{"compound": "Co5Ni3", "space_group": "Cmmm, orthorhombic", "method": "r2SCAN", "atomic volume [Å³ per atom]": 11}
{"compound": "HfSSi", "space_group": "P4/nmm, tetragonal", "method": "PET-MAD-S 1.6 (machine-learned potential)", "elastic constant C44 [GPa]": 93.27, "Poisson's ratio (Hill)": 0.228, "v_L (polycrystal) [km s⁻¹]": 5.662, "S-wave velocity of the polycrystalline material [km s⁻¹]": 3.361, "Debye characteristic temperature from elastic data [K]": 434.7}
{"compound": "KNaTeO3·3H2O (11-20)", "space_group": "P31c, trigonal", "system": "top layer H, then O (out of O3H), H, O (out of OH) and H, from the bulk band edges", "method": "HSE06", "surface ionisation energy [eV]": 6.2}
{"compound": "NbSbSi", "space_group": "P4/nmm, tetragonal", "method": "HSE06 + spin-orbit coupling", "undoped Seebeck coefficient α at 300 K (scattering rate ∝ DOS) [μV K⁻¹]": -12, "undoped Seebeck coefficient α at 600 K (scattering rate ∝ DOS) [μV K⁻¹]": -17, "undoped Seebeck coefficient α at 900 K (scattering rate ∝ DOS) [μV K⁻¹]": -17}
{"compound": "ordered W0.625Mo0.375", "space_group": "Im-3m, cubic", "method": "PBEsol", "electron-phonon coupling constant λ": 0.327, "electron MFP at 300 K [nm]": 15.00}
{"compound": "SbF3", "space_group": "Ama2", "system": "at 1.5 GPa", "method": "PET-OMAD-S+D3(BJ) (machine-learned potential)", "frequency of the lowest Γ-point optical mode (negative values denote imaginary frequencies) [cm^-1]": 70.52}
{"compound": "CaHf3Se8Ti", "space_group": "R-3m, rhombohedral", "method": "r2SCAN+rVV10", "average partial charge on calcium by Bader partitioning [e]": 1.49, "average partial charge on hafnium by Bader partitioning [e]": 2.05, "average partial charge on titanium by Bader partitioning [e]": 1.54, "average partial charge on selenium by Bader partitioning [e]": -1.15}
{"compound": "AsO8Sc2V", "space_group": "I-4m2, tetragonal", "method": "r2SCAN", "remark": "signs depend on the cell's orientation", "linear EO (Pockels) coefficient r13 [pm/V]": -2.47, "linear EO (Pockels) coefficient r51 [pm/V]": 0.31}
{"compound": "ordered SnTe0.2Se0.8", "space_group": "C2/m, monoclinic", "method": "r2SCAN + spin-orbit coupling", "remark": "The undoped crystal's own electrons and holes change the coefficient by 10 μV/K or more up to 10¹⁸ per cm³ at 300 K, up to 10¹⁹ at 600 K and up to 10²⁰ at 900 K, and the second set's often at heavier doping and lower temperature too. Those values, of which some even have their sign reversed, hang on the gap, and on giving electrons and holes the same relaxation time. r2SCAN usually makes a gap too narrow. HSE06 gives these bands a gap of 0.14 eV", "zero-doping Seebeck coefficient at 300 K in the third most conductive principal direction [μV K⁻¹]": -49, "zero-doping Seebeck coefficient at 600 K in the third most conductive principal direction [μV K⁻¹]": -17, "zero-doping Seebeck coefficient at 900 K in the third most conductive principal direction [μV K⁻¹]": -8}
{"compound": "amorphous Zr-Ta-Nb-Ti-O (cation ratio Zr:Ta:Nb:Ti = 55:31:7:7)", "method": "r2SCAN+rVV10", "remark": "a learned potential made the glass; this method failed its lab check; its conductivities tend to be low", "AF thermal conductivity at 600 K [W m-1 K-1]": 1.06}
{"compound": "Zr2MoB6", "space_group": "P6/mmm", "method": "r2SCAN", "perceptual lightness L*": 74, "CIELAB red-green coordinate a*": 1, "CIE 1976 b* coordinate": 3, "colour coordinate C* (CIELAB)": 3}
{"compound": "silver(I) selenite", "space_group": "P21/c, monoclinic", "measured": "band gap = 3.72 eV (powder, diffuse reflectance)", "method": "HSE06", "calculated band gap [eV]": 3.4}